CeEu2TaO6 in P21/c was studied in r2SCAN+U, where its magnetisation equals 1.19 T.

Within r2SCAN meta-GGA, Ca₂Rh₂In₃ intermetallic in C2/m is found to have an electrons per atom (filled shells, Rh 4d) of 8.7, a band centre from the Fermi level (filled shells, Rh 4d) of -2.01 eV, an electrons per atom (filled shells, In 5s) of 1.2, a band centre from the Fermi level (filled shells, In 5s) of -5.80 eV, an electrons per atom (filled shells, In 5p) of 2.3 and a band centre from the Fermi level (filled shells, In 5p) of -2.69 eV.

Within PET-OMAD-S (machine-learned potential), the (001) facet of Hf₂VC₃ (hafnium vanadium carbide) in I4/mmm (13.3 Å film) is found to have a surface energy of 1.67 J/m2.

Iridium at the ruthenium position in WRuNi₂ intermetallic in P4/mmm (1 in 8) was studied in DFT (PBEsol), where its density of states within about 0.4 eV of the Fermi level equals 0.772 states/eV per atom.

Within DFT (PBEsol), CaTiSnO5 in C2/c is found to have a volume of 13.2 Å³/atom.

Within r2SCAN meta-GGA, Sr3AgF7 in Cmcm is found to have a hole mass (along c) of 2.0 m_e.

Ca2YNpN4 in P2/m was studied in r2SCAN meta-GGA, where its energy above hull equals 8 meV/atom, its cohesive energy equals 5.56 eV/atom, its density equals 6.47 g/cm³ and its formation energy with spin-orbit coupling equals -1.608 eV/atom.

GdBiO₃ (gadolinium bismuth oxide) in R-3 was studied in r2SCAN meta-GGA, where its elastic constant (C11) equals 167 GPa, its elastic constant (C12) equals 96.0 GPa, its elastic constant (C13) equals 36.9 GPa, its elastic constant (C33) equals 78.7 GPa, its elastic constant (C44) equals 40.5 GPa and its elastic constant (C14) equals -13.0 GPa.

Within r2SCAN + spin-orbit coupling, electron transport in SrAg₂O₂ (strontium silver oxide) in I4₁/amd is found to have a highest power factor over relaxation time (300 K) of 6.2 ×10¹⁰ W/(m K² s), a highest power factor over relaxation time (600 K) of 15 ×10¹⁰ W/(m K² s) and a highest power factor over relaxation time (900 K) of 25 ×10¹⁰ W/(m K² s).

Within HSE06 hybrid DFT, cubic SrGeO₃ is found to have a computed least direct gap of 2.80 eV, a computed band gap with spin-orbit coupling of 2.07 eV, a density of 6.32 g/cm³ and an energy above competing phases of 123 meV/atom. In experiments on it, the smallest direct gap is 3.5 eV (cubic perovskite) and the band gap is 2.7 eV (cubic perovskite). In experiments on SrGeO3 (triclinic, P-1), the density is 4.47 g/cm³ (direct density measurement).

Within r2SCAN with HSE06's shift, non-crystalline Si₀.₇₉Al₀.₂₁O₀.₅₅N₀.₉ (remark: a learned potential made the glass) is found to have a computed Tauc gap of 4.956 eV and a refractive index at 633 nm of 1.854.

Within HSE06 hybrid DFT, B on Si's site next to Sc on Si's site in 4H-SiC in P63mc (remark: at or just beyond a band edge in HSE06) is found to have a transition level above valence band (+1/0) of 0.00 eV and a transition level below conduction band (+1/0) of 3.14 eV.

NaBa₄Sb₃O in I4/mcm was studied in r2SCAN+rVV10, where its energy above hull equals 0.0 meV/atom, its cohesive energy equals 3.93 eV/atom, its density equals 5.09 g/cm³ and its formation energy with spin-orbit coupling equals -1.566 eV/atom.

Ca₂Ag₃Ga₂ intermetallic in C2/m was studied in r2SCAN meta-GGA, where its electrons per atom (filled shells, Ag 4d) equals 9.8, its band centre from the Fermi level (filled shells, Ag 4d) equals -5.10 eV, its electrons per atom (filled shells, Ga 4s) equals 1.6, its band centre from the Fermi level (filled shells, Ga 4s) equals -6.19 eV, its electrons per atom (filled shells, Ga 4p) equals 2.9 and its band centre from the Fermi level (filled shells, Ga 4p) equals -2.14 eV.

Within r2SCAN meta-GGA, Au₂NbVS₄ (gold niobium vanadium sulfide) in P-6m2 is found to have a resistivity times mean free path along worst axis of 640 ×10⁻¹⁶ Ω m².

Hf2MoZn in P4/mmm was studied in r2SCAN meta-GGA, where its mean interband ε2 from 800 to 2500 nm equals 31.

β-Lu₂Si₂O₇(010) on a rhombohedral RbHoSe₂(0001) substrate was studied in r2SCAN+rVV10, where its work of separation equals 0.875 J/m², its shortest distance across equals 2.64 Å and its interface dipole equals 2.43 eV.

Within r2SCAN+rVV10 with HSE06 band edges, hexagonal AlN(10-10) contacted by MAX-phase Ti₂GaN(10-10) (remark: this method failed a lab check: a barrier's change between two metals on one substrate) is found to have an electron barrier of 2.61 eV and a hole barrier of 3.04 eV.

MnPdGe (manganese palladium germanide) in P-62m was studied in r2SCAN meta-GGA, where its formation energy equals -0.40 eV/atom.

Within r2SCAN meta-GGA, ZrNb2Ru3 in P4/mmm is found to have a nearest neighbours (Nb–Ru) of 2.73 Å and a nearest neighbours (Zr–Ru) of 2.83 Å.

Cu on Ga's site in chalcopyrite CuGaSe2 in I-42d was studied in DD-RSH-CAM, where its emission width at 300 K (hole capture at charge -2) equals 0.22 eV.

Within HSE06 hybrid DFT, the (101) facet of Hf₄CuP (hafnium copper phosphide) in P4/mcc (6.0 Å film) is found to have a computed band gap of 0.00 eV.

Within r2SCAN+U+rVV10, LiVCl₄ (lithium vanadium chloride) in P-1 is found to have a mean phonon frequency (Li) of 271 cm-1, a mean phonon frequency (V) of 229 cm-1 and a mean phonon frequency (Cl) of 189 cm-1.

Pb₂Mn₂CrO₉ (lead manganese chromium oxide) in P-1 was studied in r2SCAN+U, where its volume equals 13.1 Å³/atom. As measured, Pb2Mn2CrO9 (P-1) has a volume of 12.99 Å³/atom (diffraction).